Experiment gives SrC2 (I4/mmm) a highest zone-centre phonon of 1850 cm⁻¹ (powder). When SrC2-II [C2/c] is calculated with r2SCAN (remark: without LO-TO splitting), the top optical phonon is 1916 cm⁻¹.

When Ba2 Mg1 O8 V2 [R-3m, #166] is calculated with PET-OMat-S+D3(BJ) (machine-learned potential) (remark: without LO-TO splitting), the top optical phonon is 986 cm⁻¹.

We ran PBEsol on Pb2Sn2SSe3 [Pmm2] (remark: without LO-TO splitting) and found that its top optical phonon is 179 cm⁻¹.

When Ag2 Ga1 In1 Se1 Te3 [P1, #1] (at 6 GPa) is calculated with HSE06 (remark: doubtful: this method may have relaxed the cell to another structure than the given one; without LO-TO splitting), the top optical phonon is 262 cm⁻¹.